SrHgTi2O6 (space group P4_2/nmc)
functional: DFT-r2SCAN
highest vibration at Γ, without the longitudinal shift: 775 cm⁻¹

LiYbAs (space group Pnma)
functional: DFT-r2SCAN
highest vibration at Γ, without the longitudinal shift: 384 cm⁻¹
lowest optical vibration: 56 cm⁻¹
root-mean-square frequency of the vibrations: 222 cm⁻¹

Cs3CoO4 (space group Fmm2)
functional: r²SCAN+U
highest vibration at Γ, without the longitudinal shift: 756 cm⁻¹
frequency of the strongest infrared line: 713 cm⁻¹
share of the strongest infrared line in the strength of all: 26 %
strength of the strongest infrared line: 783 km/mol per formula unit
strength per volume of all the infrared lines: 16.33 km/mol per Å³

molybdomenite (lead selenite)
functional: r²SCAN+rVV10
highest vibration at Γ, without the longitudinal shift: 793 cm⁻¹
strongest Raman line between 700 and 1400 cm⁻¹: 793 cm⁻¹
scattering efficiency of the strongest Raman line between 700 and 1400 cm⁻¹: 503.7 10⁻⁹ per cm and steradian
scattering efficiency of all the Raman lines between 700 and 1400 cm⁻¹, longitudinal ones aside: 586.8 10⁻⁹ per cm and steradian
share of the strongest Raman line between 700 and 1400 cm⁻¹ in the spectrum's area: 35 %

BaH2SI2 (space group Pnma)
functional: r²SCAN+rVV10
highest vibration at Γ, without the longitudinal shift: 2633 cm⁻¹
strongest Raman line between 120 and 400 cm⁻¹: 232 cm⁻¹
scattering efficiency of the strongest Raman line between 120 and 400 cm⁻¹: 303.3 10⁻⁹ per cm and steradian
scattering efficiency of all the Raman lines between 120 and 400 cm⁻¹, longitudinal ones aside: 676.6 10⁻⁹ per cm and steradian
share of the strongest Raman line between 120 and 400 cm⁻¹ in the spectrum's area: 14 %

RaPdN2 (space group P2/m)
functional: DFT-r2SCAN
highest vibration at Γ, without the longitudinal shift: 1379 cm⁻¹

MgIn2Br4 (space group Fd-3m)
functional: DFT-r2SCAN
highest vibration at Γ, without the longitudinal shift: 278 cm⁻¹
frequency of the strongest infrared line: 268 cm⁻¹
share of the strongest infrared line in the strength of all: 66 %
strength of the strongest infrared line: 747 km/mol per formula unit
strength per volume of all the infrared lines: 4.47 km/mol per Å³

rubidium dititanate (Rb2Ti2O5) (space group C2/m)
functional: DFT-r2SCAN
highest vibration at Γ, without the longitudinal shift: 896 cm⁻¹
strongest Raman line between 120 and 400 cm⁻¹: 276 cm⁻¹
scattering efficiency of the strongest Raman line between 120 and 400 cm⁻¹: 168.1 10⁻⁹ per cm and steradian
scattering efficiency of all the Raman lines between 120 and 400 cm⁻¹, longitudinal ones aside: 410.6 10⁻⁹ per cm and steradian
share of the strongest Raman line between 120 and 400 cm⁻¹ in the spectrum's area: 19 %

HoH2 (space group Fm-3m)
functional: DFT-r2SCAN
highest vibration at Γ, without the longitudinal shift: 1162 cm⁻¹
lowest optical vibration: 928 cm⁻¹
frequency of H in step with its own copies: 1049 cm⁻¹

Li3PdSi2 (space group I4_1/amd)
functional: DFT-r2SCAN
highest vibration at Γ, without the longitudinal shift: 466 cm⁻¹
lowest optical vibration: 96 cm⁻¹
root-mean-square frequency of the vibrations: 311 cm⁻¹

LiAlH4 (space group I-4)
functional: DFT-r2SCAN
highest vibration at Γ, without the longitudinal shift: 1898 cm⁻¹
strongest Raman line between 120 and 400 cm⁻¹: 381 cm⁻¹
scattering efficiency of the strongest Raman line between 120 and 400 cm⁻¹: 22.3 10⁻⁹ per cm and steradian
scattering efficiency of all the Raman lines between 120 and 400 cm⁻¹, longitudinal ones aside: 36.6 10⁻⁹ per cm and steradian
share of the strongest Raman line between 120 and 400 cm⁻¹ in the spectrum's area: 4 %
measured: LiAlH4 (P21/c): highest zone-centre phonon 1837 cm⁻¹ (Raman)

LaPaO4 (space group R-3m)
functional: r²SCAN+rVV10
highest vibration at Γ, without the longitudinal shift: 606 cm⁻¹
strongest Raman line between 120 and 400 cm⁻¹: 374 cm⁻¹
scattering efficiency of the strongest Raman line between 120 and 400 cm⁻¹: 111.5 10⁻⁹ per cm and steradian
scattering efficiency of all the Raman lines between 120 and 400 cm⁻¹, longitudinal ones aside: 111.5 10⁻⁹ per cm and steradian
share of the strongest Raman line between 120 and 400 cm⁻¹ in the spectrum's area: 12 %

pyrochlore Y2Ti2O7 (space group Fd-3m)
functional: DFT-r2SCAN
highest vibration at Γ, without the longitudinal shift: 785 cm⁻¹
strongest Raman line between 120 and 400 cm⁻¹: 307 cm⁻¹
scattering efficiency of the strongest Raman line between 120 and 400 cm⁻¹: 636.1 10⁻⁹ per cm and steradian
scattering efficiency of all the Raman lines between 120 and 400 cm⁻¹, longitudinal ones aside: 783.7 10⁻⁹ per cm and steradian
share of the strongest Raman line between 120 and 400 cm⁻¹ in the spectrum's area: 64 %

Li2RuSi (space group F-43m)
functional: DFT-r2SCAN
highest vibration at Γ, without the longitudinal shift: 482 cm⁻¹
lowest optical vibration: 270 cm⁻¹
root-mean-square frequency of the vibrations: 343 cm⁻¹